First-principles data

| Formula | Symmetry | Case | Method | Remark | Result | lab value |
|---|---|---|---|---|---|---|
| Pt2Si on BAs(001) | - | - | r2SCAN with HSE06 band edges | this method failed a lab check: a barrier's change between two contacts on one III–V crystal; this method failed a lab check: a barrier's change between two nitrides or other such compounds on Si or Ge | electron Schottky barrier 1.31 eV; hole Schottky barrier 0.45 eV | - |
| Y₃AgAu | Cmcm, #63 | - | r²SCAN | - | single-crystal elastic constant C44 36.3 GPa; single-crystal elastic constant C55 33.4 GPa; single-crystal elastic constant C66 35.9 GPa | - |
| CsAg₂IrCl₈ | P-1, #2 | - | r2SCAN+rVV10 | - | magnetization M 0.2 μB per atom | - |
| BaYAgTeSe₂ | Cmcm, #63 | - | r2SCAN with spin–orbit coupling | - | a-axis electrical conductivity per relaxation time σ/τ of the undoped material at 600 K 8.9e-05 ×10¹⁸ per Ω m s; a-axis electrical conductivity per relaxation time σ/τ of the undoped material at 900 K 0.0073 ×10¹⁸ per Ω m s; intrinsic electrical conductivity in the b direction divided by the relaxation time at 600 K 1.3e-05 ×10¹⁸ per Ω m s; intrinsic electrical conductivity in the b direction divided by the relaxation time at 900 K 0.0011 ×10¹⁸ per Ω m s; intrinsic electrical conductivity in the c direction divided by the relaxation time at 600 K 4.4e-05 ×10¹⁸ per Ω m s; intrinsic electrical conductivity in the c direction divided by the relaxation time at 900 K 0.0035 ×10¹⁸ per Ω m s | - |
| Ba₅Re₃O₁₅F | P6₃cm, #185 | - | r2SCAN with spin–orbit coupling | - | hole-band spin splitting 0.00 meV; SOC-induced conduction-band spin splitting 0.00 meV | - |
| manganese telluride (MnTe) | Cmc2₁, #36 | ε_[100] = +2.4%, uniaxial | PBE0-1/3 | - | V/N 33 Å^3/atom | unstrained MnTe (P63/mmc): volume = 25.70 Å³/atom (300 K, diffraction) |
| CsSn₂I₅ | C2/m, #12 | - | HSE | - | theoretical energy gap 1.3 eV | - |
| Cu2HgSiSe2S2 | Fmm2 | - | HSE06 with spin–orbit coupling | - | ni at 900 K 1.8e+16 per cm³ | - |
| Cu₂InAlSe₄ | I-42m, #121 | Sn(In), growth conditions giving the lowest defect formation energy | r2SCAN with HSE06 band edges | - | E_f(q = +1, EF = E_VBM) -0.15 eV; E_f(q = 0, EF = E_VBM) 0.67 eV; E_f(q = -1, EF = E_VBM) 1.86 eV | - |
| Sc₂AlGaN₄ | Pm, #6 | at a pressure of 10 GPa | GGA-PBEsol | - | theoretical lowest direct band-gap energy E_dir 1.738 eV | - |
| Hf₄SiP | I422, #97 | - | HSE | doubtful: it includes the strain energy of another functional's geometry | enthalpy of formation -1.0 eV atom⁻¹ | - |
| C₁₈H₁₂Lu₂O₁₄ | P-1, #2 | F(O), Wyckoff 2i, x = 0.36, y = 0.55, z = 0.33, at equilibrium with the decomposition phases | r2SCAN+rVV10 with HSE06 band edges | - | E_f(q = +1, EF = E_VBM) -1.16 eV | - |
| NaFeF₆ | P4₂nm, #102 | - | r2SCAN+U | - | average net Bader charge per Na atom 0.92 e; average net Bader charge per Fe atom 2.32 e; average net Bader charge per F atom -0.54 e | - |
| Ti₂AlN | R3m, #160 | - | r²SCAN | - | CIELAB lightness L* 75; a* (CIELAB colour) -1; CIE b* -1; CIELAB chroma C* 2 | - |
| La₂O₃(110) (Ia-3) covered by MgSe(100) (Fm-3m) | - | - | r2SCAN+rVV10 with HSE06 band edges | - | valence band step from La₂O₃ to MgSe 1.46 eV; conduction band step from La₂O₃ to MgSe -0.917 eV | - |
| Ag₃SiP₇ | P2₁/m, #11 | - | r²SCAN | - | single-crystal elastic constant C46 -11.3 GPa | - |
| NbIn₅Al | P-1, #2 | - | r²SCAN | - | mass per unit volume 6.89 g/cm^3; energy of cohesion 3.21 eV atom⁻¹; DOS at the Fermi level 0.45 per eV per atom | - |
| Ti₂Pt₂InBi | I-42d, #122 | - | r²SCAN | - | bulk modulus B 135 GPa | - |
| (110)-oriented Ti₃Co₅B₂ surface | P4/mbm, #127 | outermost layer 2 Ti, subsurface TiCo₂ and, on the other side, outermost layer TiCo₂, subsurface B | r²SCAN | - | mean surface energy γ 2.93 J/m^2; mean tensile surface stress τ (in-plane average) 3.4 N/m | - |
| hexagonal CsMgPO₄·6H₂O | - | - | r2SCAN+rVV10 | - | mass per unit volume 2.48 g/cm^3 | CsMgPO4(H2O)6 (phase not stated): density = 2.43 g/cm³ (298.55 K) |
| SnSi₅N₈ | Pm, #6 | - | GFN1-xTB (tight binding) | - | V/N 12 Å^3/atom | - |
| Nb5Ge3B | P63/mcm | - | r²SCAN | - | ⟨V_Bader⟩(Nb) 14.3 Å3; ⟨V_Bader⟩(Ge) 18.5 Å3; ⟨V_Bader⟩(B) 11.4 Å3 | - |
| SiPN₃ | P2₁, #4 | - | r²SCAN | - | highest linear electro-optical (Pockels) coefficient 1.00 pm/V; maximum electro-optic figure of merit n³r 7.66 pm/V; largest n³r divided by the dielectric constant along the field 0.97 pm/V | - |
| AgZnPS₄ | I-4, #82 | holes | r2SCAN with spin–orbit coupling | - | absolute Seebeck coefficient S(T = 300 K) at doping level N = 1e+18 cm⁻³ 596 μV/K; absolute Seebeck coefficient S(T = 300 K) at doping level N = 1e+19 cm⁻³ 399 μV/K; absolute Seebeck coefficient S(T = 300 K) at doping level N = 1e+20 cm⁻³ 216 μV/K; absolute Seebeck coefficient S(T = 300 K) at doping level N = 1e+21 cm⁻³ 101 μV/K | - |
| La₂Rh₂Sb | Immm, #71 | - | PET-OMat-S (machine-learned potential) | - | enthalpy of formation -0.9 eV atom⁻¹ | - |
| tetragonal thallium indium diselenide | I4/mcm, #140 | - | GGA-PBE | - | elastic stiffness constant C33 67.9 GPa; elastic stiffness constant C44 8.4 GPa; elastic stiffness constant C66 8.7 GPa | C33 = 83.54 GPa (single crystal, ultrasonic pulse-echo overlap), C44 = 11.88 GPa (single crystal, ultrasonic pulse-echo overlap), C66 = 11.24 GPa (single crystal, ultrasonic pulse-echo overlap) |
| SrY2S3 | Immm | - | r²SCAN | - | wavelength of the reflectance dip 440 nm; R at the reflectance dip 4 % | - |
| chalcopyrite-type silver iron sulfide | - | - | r2SCAN and HSE06 | signs depend on the cell's orientation | piezoelectric matrix element d14 (strain-charge form) 8.7 pC/N; piezoelectric matrix element d36 (strain-charge form) 6.3 pC/N | - |
| BaYCuSe₃ | Cmcm, #63 | at a temperature of 600 K | r2SCAN+rVV10 | - | κL along a in a single 100 nm grain 1.4 W/(m K); b-axis lattice thermal conductivity of a single 100 nm grain 0.63 W/(m K); grain-interior phonon thermal conductivity parallel to c at 100 nm grain size 0.93 W/(m K) | - |
| Sc₆AlP₂Se₃ | C2/m, #12 | - | r²SCAN | - | ⟨V_Bader⟩(Sc) 11.5 Å3; ⟨V_Bader⟩(Al) 29.7 Å3; ⟨V_Bader⟩(P) 28.0 Å3; ⟨V_Bader⟩(Se) 29.3 Å3 | - |
| RhBiSb | P2₁/c, #14 | - | r²SCAN | - | interband imaginary permittivity ε″ at 0.5 eV 16; interband imaginary permittivity ε″ at 0.75 eV 30; interband imaginary permittivity ε″ at 1 eV 30; interband imaginary permittivity ε″ at 1.25 eV 28; interband imaginary permittivity ε″ at 1.5 eV 24; interband imaginary permittivity ε″ at 2 eV 26 | - |
| SrNi2F8 | C2 | at 300 K | r2SCAN+U | - | size of cubic forces relative to harmonic forces in per cent for classical thermal motion 18; percentage of the inverse lifetime of heat-carrying phonons due to four-phonon collisions 11; tunnelling contribution as a percentage of thermal conductivity 15 | - |